Calculated properties

When La1 Na1 O6 Sn2 in R3 is calculated with hybrid DFT (HSE06), the energy of formation is -2.16 eV/atom.
When Mo1 V1 W1 in C2/m is calculated with DFT (r2SCAN), the energy of formation is -0.11 eV/atom.
When Al8 K1 Na7 O32 Si8 in P1 is calculated with DFT (r2SCAN), the energy of formation is -2.98 eV/atom.
We ran OFR2 on Se5 Sn2 Te1 Ti1 in P3m1 (remark: doubtful: it includes the strain energy of another functional's geometry) and found that its energy of formation is -0.58 eV/atom.
When Pd2 Sb1 Sc1 in Fm$\bar{3}$m is calculated with DFT (r2SCAN), the energy of formation is -0.86 eV/atom.
When Al6 C9 Zr5 in R$\bar{3}$m is calculated with DFT (r2SCAN), the energy of formation is -0.65 eV/atom.
We ran DFT (PBEsol) on Hf1 Se8 Si2 Zr1 in I$\bar{4}$ and found that its energy of formation is -0.70 eV/atom.
When La1 O4 W1 in Cmmm is calculated with TM, the energy of formation is -2.49 eV/atom.
We ran DFT (r2SCAN) on Sc6Rh7Al16 in Fm-3m and found that its energy of formation is -0.90 eV/atom.
When Be3 Mn4 O12 Si3 Te1 in P$\bar{4}$3n is calculated with r²SCAN+U, the energy of formation is -2.65 eV/atom.
We ran r²SCAN+rVV10 on C$_8$H$_7$CdFO$_6$ in P$\bar{1}$ and found that its energy of formation is -0.74 eV/atom.
When K4 Na1 O12 Pu3 in C2/m is calculated with r²SCAN+U, the energy of formation is -2.46 eV/atom.
When S1 Se5 Sn3 in R3 is calculated with DFT (LDA) (remark: doubtful: it includes the strain energy of another functional's geometry), the energy of formation is -0.36 eV/atom.
When BaCa3Te4 in Cmmm is calculated with hybrid DFT (HSE06), the energy of formation is -1.86 eV/atom.
We ran DFT (LDA) on Cl4 K2 Pd1 in P4/mmm and found that its energy of formation is -1.56 eV/atom. In experiments on it, the formation enthalpy is -1083.6 kJ/mol (single crystal, 298 K).
When Hf1 P1 Ti2 in Cmcm is calculated with DFT (r2SCAN), the energy of formation is -0.94 eV/atom.
When Heusler Ru$_2$MnGe is calculated with hybrid DFT (HSE06), the energy of formation is -0.42 eV/atom.
We ran DFT (r2SCAN) on C1 Zn1 Zr2 in Cmcm and found that its energy of formation is -0.69 eV/atom.
We ran DFT (r2SCAN) on Ba5Pd4S in P-4m2 and found that its energy of formation is -0.92 eV/atom.
When ScTiVN3 in Imm2 is calculated with DFT (r2SCAN), the energy of formation is -1.81 eV/atom.
We ran DFT (r2SCAN) on Li4Ce3Sn4 in Immm and found that its energy of formation is -0.70 eV/atom.
When Gd1 K1 Na1 O5 Ta1 in P4/nmm is calculated with DFT (r2SCAN), the energy of formation is -2.97 eV/atom.
When Cs2NaYH6 in Fm-3m is calculated with hybrid DFT (HSE06), the energy of formation is -0.33 eV/atom.
We ran DFT (r2SCAN) on Ge1 S4 Si1 in I$\bar{4}$ and found that its energy of formation is -0.57 eV/atom.
We ran SevenNet-0 (machine-learned potential) on LaLuRu2O6 in R3 (remark: doubtful: it relaxed to a cell whose proportions differ from the given one's by over 8%) and found that its energy of formation is -2.08 eV/atom.
When Ca1 O4 Sr3 in Pm$\bar{3}$m is calculated with DFT (PBEsol), the energy of formation is -2.83 eV/atom.
We ran DFT (r2SCAN) on pyrite-type CuSe$_2$ and found that its energy of formation is -0.13 eV/atom. In the lab, CuSe2 (Pnnm) shows a formation enthalpy of -43.1 kJ/mol (at 298 K, by calorimetry).
When Cr2N in P-31m is calculated with optB86b-vdW, the energy of formation is -0.51 eV/atom. Experimentally, it has a formation enthalpy of -30.8 kcal/mol (298.15 K, combustion calorimetry).
We ran PET-OMat-S (machine-learned potential) on Cu1 Ga4 Mn1 Se8 in R3m and found that its energy of formation is -0.44 eV/atom.
We ran revTPSS on Pd3 Te2 in R32 and found that its energy of formation is -0.33 eV/atom.
We ran OFR2 on Au1 Ir1 Sn4 in P4/mmm (remark: doubtful: it includes the strain energy of another functional's geometry) and found that its energy of formation is -0.20 eV/atom.
When Al1 As5 Ga2 In2 in R3m is calculated with DFT (r2SCAN), the energy of formation is -0.43 eV/atom.